First-principles data

bismuth tin selenide Bi2SnSe4 in R-3m; HSE06 + spin-orbit coupling; undoped conductivity over relaxation time (300 K): 0.024 ×10¹⁸ per Ω m s; undoped conductivity over relaxation time (600 K): 0.60 ×10¹⁸ per Ω m s; undoped conductivity over relaxation time (900 K): 2.1 ×10¹⁸ per Ω m s
yttrium silver nickel oxide YAg3Ni4O12 in Im-3; r2SCAN+U; highest NQR line (Ni): 2.35 MHz; field gradient Vzz (O): -13.4 ×10²¹ V/m²; field gradient's asymmetry (O): 0.08; quadrupole coupling size (O): 8.27 MHz; highest NQR line (O): 2.48 MHz
yttrium nickel aluminum silicide Y2Ni4AlSi3 in P-4m2, +1.6% biaxial strain in the (001) plane; DFT (r2SCAN); volume: 15.2 Å³ per atom
BaC2O2N2 in R-3c, electrons; r2SCAN + spin-orbit coupling; Seebeck coefficient at 600 K (doping 1e+18 per cm³): -738 μV/K; Seebeck coefficient at 600 K (doping 1e+19 per cm³): -540 μV/K; Seebeck coefficient at 600 K (doping 1e+20 per cm³): -342 μV/K; Seebeck coefficient at 600 K (doping 1e+21 per cm³): -154 μV/K
monoclinic hafnium(IV) oxide in P21/c, on the r2SCAN structure; QSGW; calculated least direct gap: 7.49 eV [lab value: smallest direct gap = 5.61 eV (monoclinic, powder, 300 K, diffuse reflectance)]
HfP2S6 in P42/m, at 300 K; DFT (r2SCAN); lattice thermal conductivity within one 100 nm grain (a): 0.88 W/(m K); lattice thermal conductivity within one 100 nm grain (b): 0.88 W/(m K); lattice thermal conductivity within one 100 nm grain (c): 1.0 W/(m K)
vanadium boride VB3 in R-3m; DFT (r2SCAN); lattice constant a: 2.934 Å; lattice constant c: 24.96 Å
ZnGa2GeN4 in I-42m, Ni on Zn's site; r2SCAN with HSE06 band edges (remark: further charges may be stable); emission width at 300 K (electron capture at charge +1): 0.43 eV